Simulation summary

Calculations on tetragonal VO(AsO₄) (P4/n) with r2SCAN meta-GGA yield a volume per atom of 11.9 Å3/atom. Experiment gives VO(AsO4) (P21/c) a volume of 11.92 Å³/atom (298 K, diffraction).